Computed values

r2SCAN+SOC gives electron carriers in Ca2In2S5 [P-3m1] a (PF/τ)_max (300 K) of 2.1 ×10¹⁰ W/(m K² s), a (PF/τ)_max (600 K) of 5.5 ×10¹⁰ W/(m K² s) and a (PF/τ)_max (900 K) of 8.7 ×10¹⁰ W/(m K² s). HSE gives a complex of N-site C and H at an interstitial site in beta-Si3N4 a metastable charge-state transition level (+1/+2) referenced to the VBM of 0.34 eV, a metastable charge-state transition level (+1/+2) under the CBM of 5.43 eV, a metastable charge-state transition level (-2/-1) referenced to the VBM of 3.38 eV and a metastable charge-state transition level (-2/-1) under the CBM of 2.40 eV. r²SCAN predicts that NbNiPt5 [P4/mmm] has a density of states at the Fermi energy of 0.62 per eV per atom. r²SCAN predicts that Rh2IrCu [P4/mmm] has a CIE 1976 lightness of 90, a CIELAB a* (+ red, − green) of -1, a CIE b* of 4 and a C* of 4. r²SCAN gives CdHg2S2Se [Cmc2_1] (remark: doubtful: the gap is so narrow that the bands may be inverted) a m_e* of 0.03 m0. HSE predicts that a complex of a substitutional Pt impurity and O at an interstitial site in c-Si has a charge-state transition level (0/+1) referenced to the VBM of 0.08 eV, a donor ionization energy (0/+1) of 1.06 eV, an acceptor ionization energy (-1/0) of 0.92 eV and a charge-state transition level (-1/0) under the CBM of 0.22 eV. HSE gives Gd2GeCl2 [P-3m1] a calculated E_g of 0.5 eV. RPA+ on r2SCAN's orbitals predicts that migration of the O vacancy in fluorite-type ThO2 (doubly positive) (remark: not checked against measurements) has a barrier height for a single migration step of 2.80 Å (shortest jump length) of 0.75 eV. PET-OMat-S (machine-learned potential) gives a neutral C vacancy (next to 6 Nb) in Nb5WC2N4 [P3m1] (48-site supercell, all Δμ = 0 relative to the elemental phases) a ΔE_f of 2.1 eV. r2SCANh predicts that KAlS2 [P-4m2] has a mean atomic volume of 26 Å^3/atom. HSE predicts that InWO4 [P2_1/c] has a calculated E_g^dir of 1.23 eV. r²SCAN gives Cs2Bi(CO3)2 [C2/m] a nearest-neighbour bond length d(C–O) of 1.27 Å, a nearest-neighbour bond length d(Bi–O) of 2.43 Å and a nearest-neighbour bond length d(Cs–O) of 3.00 Å. r2SCAN with HSE06 band edges predicts that a P-on-Ga antisite in ordered GaAs0.25P0.75 [P-43m] has a charge-state transition level (+1/+2) referenced to the VBM of 0.87 eV, a charge-state transition level (+1/+2) under the CBM of 1.07 eV, a charge-state transition level (0/+1) referenced to the VBM of 1.19 eV, a donor ionization energy (0/+1) of 0.75 eV, an acceptor ionization energy (-1/0) of 1.67 eV and a charge-state transition level (-1/0) under the CBM of 0.27 eV. r2SCAN+U predicts that CoRuF6 [R-3] has a net spin moment of 0.0 Bohr magnetons per atom. HSE gives SiO2 [C2/m] a calculated E_g^dir of 7.30 eV and a calculated energy gap including spin-orbit interaction of 7.30 eV. When SiO2 (P42/mnm) is measured, the optical gap is 8.75 eV (single crystal, 290 K, optical absorption threshold). When SiO2 (amorphous, fused silica) is measured, the band gap is 9.0 eV (298 K). HSE predicts that BaCaAu2Zn2 [P-3m1] has a softest optical mode frequency at q = 0 (negative if unstable) of 53.46 cm-1. r²SCAN gives Mn2Co2RhPtAl2 [P-4m2] an EFG V_zz (Mn) of 0.05 ×10²¹ V/m² and an electric field gradient asymmetry η at the rhodium nucleus of 0.00. HSE06+SOC predicts that mobile holes (h⁺) in epsilon-TaN [P-62m] has a thermoelectric power at 600 K and a carrier density of 1e+18 cm⁻³ of -1 μV K⁻¹, a thermoelectric power at 600 K and a carrier density of 1e+19 cm⁻³ of -1 μV K⁻¹, a thermoelectric power at 600 K and a carrier density of 1e+20 cm⁻³ of -1 μV K⁻¹ and a thermoelectric power at 600 K and a carrier density of 1e+21 cm⁻³ of 0 μV K⁻¹. r²SCAN gives RuRhP [F-43m] a CIE 1976 lightness of 76, a CIELAB a* (+ red, − green) of 2, a CIE b* of 2 and a C* of 3. r²SCAN gives ScPt2In [Cmcm] an EFG V_zz (Sc) of 2.73 ×10²¹ V/m², an electric field gradient asymmetry η at the scandium nucleus of 0.14, a Sc NQCC (absolute value) of 14.5 MHz, a highest zero-field quadrupole resonance frequency of the Sc nuclei of 3.10 MHz, an EFG V_zz (In) of -8.86 ×10²¹ V/m² and an electric field gradient asymmetry η at the indium nucleus of 0.96. r2SCAN+SOC predicts that Co2NiGa [Cmcm] has a Co orbital moment for magnetization along the c axis of 0.068 Bohr magnetons, a Ni orbital moment for magnetization along the c axis of 0.006 Bohr magnetons, an orbital moment per Co atom (M ∥ a) of 0.058 Bohr magnetons and an orbital moment per Ni atom (M ∥ a) of 0.001 Bohr magnetons. r²SCAN predicts that Ca4SnP [P4/mmm] has a ΔE_hull of 64 meV atom⁻¹, a cohesive energy E_c of 3.38 eV per atom, a density ρ of 2.78 g cm⁻³ and a formation energy with SOC of -0.883 eV per atom. GGA-PBEsol predicts that PdGa2 [I4/mcm] has a bulk modulus of 113 GPa. r2SCAN+rVV10 predicts that BiAlSe [P2_1/m] (at T = 600 K) has a lattice thermal conductivity (k_L) of 1.4 W/(m K), an isotopically pure lattice thermal conductivity of 1.4 W/(m K), a κ_L at 100 nm grain size of 1.1 W/(m K), a lattice thermal diffusivity α_L of 1.0 mm²/s, a constant-volume heat capacity of 1.36 MJ/(m³ K) and a heat-capacity-weighted phonon–phonon linewidth in per cent of frequency of 2.9.